DFT results

compound, symmetry, case, theory, remark, result, lab value
AlB2-type NbB2, P6/mmm, at 6 GPa, DFT (PBEsol), -, dilatation ΔV/V -1.894 %, -
tetragonal MgSc₂Si₂, P4/mbm, -, DFT (PBE), -, net magnetic moment μ 0.00 μB per atom, -
trigonal Ca₄BaSb₃(0001), P3̄1m, another cut, DFT (PBE), may be polar, E_surf 0.46 J m⁻², -
orthorhombic PtNa₂S₂, Immm, -, DFT (r2SCAN), -, volumetric mass density 5.09 g/cm3; decomposition energy ΔEd (compound minus competing phases) 17 meV per atom; cohesion energy 3.76 eV per atom, -
trigonal AlInP₂, P3m1, -, GFN1-xTB (tight binding), -, average volume per atom 23.8 Å3/atom, -
orthorhombic VCoLiO₄, Imma, -, r2SCAN+U, -, formation energy from the elements -2.14 eV per atom, -
AlN, -, +2% uniaxial strain along [11-20], mBJ, -, me* 0.34 mₑ, -
Na3Al(PO4)2, P-4c2, -, DFT (r2SCAN), -, ion-clamped dielectric constant 2.16, -
monoclinic MnKF₄, P2₁/c, -, DFT (PBEsol), -, maximum local moment m_max 3.11 μB; magnetization 0.53 T; energy by which FM order is favored over the best competing order 1 meV per magnetic atom, "MnKF4 (phase not stated): ordered moment = 2.83 μB (for Mn, 1.5 K, neutron powder diffraction)"
trigonal Ga₂BP₃, P3m1, -, GW (G₀W₀@PBE), -, theoretical smallest valence-to-conduction band gap at the same k-point 1.571 eV, -
orthorhombic Pd₂Ta, Immm, -, PET-OMAD-S (machine-learned potential), -, average volume per atom 15.3 Å3/atom, volume = 15.36 Å³/atom (diffraction)
C15 ZrZn2, Fd-3m, -, WC, -, average volume per atom 16.0 Å3/atom, volume = 16.86 Å³/atom (diffraction)
PdSe6Cl2, P21/c, -, r2SCAN+rVV10, -, formation energy from the elements -0.27 eV per atom, -
tetragonal Li₄AsCl, I4₁/a, -, DFT (r2SCAN), -, formation energy from the elements -1.17 eV per atom, -
rhombohedral SnAs₂S, R3m, -, r2SCAN+rVV10, -, volumetric mass density 5.22 g/cm3; decomposition energy ΔEd (compound minus competing phases) 66 meV per atom; cohesion energy 3.36 eV per atom; DOS at EF 0.10 per eV per atom, -
LuTa2O5N, C2, -, DFT (PBE), -, volumetric mass density 9.56 g/cm3; decomposition energy ΔEd (compound minus competing phases) 120 meV per atom; cohesion energy 7.25 eV per atom, -
orthorhombic PbO, Ibam, -, r2SCAN+rVV10, -, volumetric mass density 9.58 g/cm3; cohesion energy 4.24 eV per atom, "PbO (litharge, tetragonal, P4/nmm): density = 9.14 g/cm³ (specific gravity); PbO (phase not stated): cohesive energy = 662 kJ/mol, or 3.43 eV per atom (heats of formation)"
monoclinic TiZrSe₂S₄, Pm, -, r2SCAN+rVV10, -, volumetric mass density 4.27 g/cm3; decomposition energy ΔEd (compound minus competing phases) 44 meV per atom; cohesion energy 4.79 eV per atom, -
monoclinic In₆S₇, P2₁/m, -, G0W0 with spin-orbit coupling, -, theoretical energy gap 1.07 eV, band gap = 0.93 eV (optical band-edge spectroscopy)
rhombohedral Ge₂TeSe, R3m, -, hybrid DFT (HSE06), -, theoretical energy gap 0.76 eV, -
tetragonal TaYSr₂O₆, I4/m, -, DFT (PBEsol), -, average volume per atom 13.9 Å3/atom, "TaYSr2O6 (P21/c): volume = 14.04 Å³/atom (293 K, diffraction)"
rhombohedral GaCu₄Zr₂, R3̄m, -, DFT (r2SCAN), -, net magnetic moment μ 0.00 μB per atom, -
hexagonal Al₉Co₂Ba, P6/mmm, -, DFT (r2SCAN), -, formation energy from the elements -0.42 eV per atom, -
cubic Pt₂ZrSc, Fm3̄m, -, "r2SCAN, from the optical spectrum", -, Drude plasma frequency 6.34 eV, -